Ca<sub>4</sub>Cu<sub>3</sub>H<sub>12</sub> in Im-3m was studied in isotropic Eliashberg theory in PBEsol, where its T<sub>c</sub> (isotropic Migdal–Eliashberg) equals 0.4 K.

Within PW91, ordered Mg<sub>0.5</sub>Hg<sub>0.5</sub>Se in P3m1 (remark: doubtful: the gap is so narrow that the bands may be inverted) is found to have a conduction-band effective mass of 0.04 m₀.

LaRuSi<sub>2</sub> in P2<sub>1</sub>/m was studied in DFT-r2SCAN, where its volumetric mass density equals 6.42 g/cm³, its energy above the lowest-energy combination of other phases equals -25 meV per atom, its cohesion energy equals 5.77 eV/atom and its density of states at the Fermi level equals 0.42 per eV per atom.

Cu<sub>2</sub>Au<sub>2</sub>Sn<sub>5</sub> in R3m was studied in r2SCAN+rVV10, where its spectral bandwidth of optical hyperbolicity equals 0.00 eV, its CIELAB chroma equals 2, its CIE 1976 lightness (L*) equals 92, its CIE a* equals -2, its b* value equals -1 and its minimum ħω_p over polarizations equals 7.10 eV.

Within DFT-PBEsol, L12 Ni3Ge in Pm-3m (+2.4% uniaxial strain along [111]) is found to have a c-axis resistivity–mean free path product of 27.47 10⁻¹⁶ Ω m², a strain energy of 5.803 meV per atom and a uniaxial stress σ (positive in tension) of 6.913 GPa.

Within DFT-HSE06, K<sub>3</sub>GaF<sub>6</sub> (potassium hexafluorogallate) in Fm-3m is found to have a mean atomic volume of 16.9 Å³/atom. In the lab, it shows a volume of 16.26 Å³/atom (diffraction).

Li<sub>2</sub>Cu<sub>2</sub>ZnTe<sub>3</sub> in P6<sub>3</sub>mc was studied in DFT-r2SCAN, where its shear modulus equals 28 GPa and its E equals 72 GPa.

Within DFT-r2SCAN, CaYNiH<sub>5</sub> in I4mm is found to have an electrical resistivity due to phonon scattering at 300 K in the direction of highest conductivity, calculated with r²SCAN of 11.86 μΩ cm, a ratio of the largest to the smallest principal resistivity calculated with r2SCAN of 85.08, a r2SCAN electron-phonon resistivity at 77 K in the Ziman approximation of 1.25 μΩ cm, a phonon-limited temperature coefficient of resistivity α (300 K) of 0.56 % per K, a Drude momentum relaxation time at T = 300 K calculated with r²SCAN of 27.9 fs and a Drude plasma frequency calculated with r2SCAN of 3.15 eV.

Within rev-vdW-DF2, TaI<sub>5</sub> (tantalum pentaiodide) in P-1 is found to have a magnetization M of 0.00 μB/atom.

Rh<sub>3</sub>TlInSe<sub>2</sub> in R-3m (temperature: 300) was studied in PET-OMAD, anharmonic (SCPH) (on a structure that the potential relaxed and DFT didn't), where its lowest static mode wavenumber in the superlattice at 300 K from SCPH using a machine-learned force field equals 38 cm^-1, its static frequency of the softest cell-doubling mode at 300 K (SCPH, machine-learned potential) equals 39 cm^-1, its anharmonicity measure σ^A at 300 K (SCPH, MLIP) equals 0.24, its vibrational free energy at 300 K from SCPH with a machine-learned potential equals -40.0 meV per atom and its dynamical stabilization temperature (SCPH, machine-learned potential) equals 0.0 K.

Within DFT-r2SCAN, LiRh3 in P-6m2 (remark: the magnetic order is undecided) is found to have a magnetization M of 0.28 μB/atom.

Within r2SCAN+rVV10, RbGeI3 in Pm-3m is found to have a volumetric mass density of 4.47 g/cm³, an energy above the lowest-energy combination of other phases of 41 meV per atom and a cohesion energy of 2.70 eV/atom.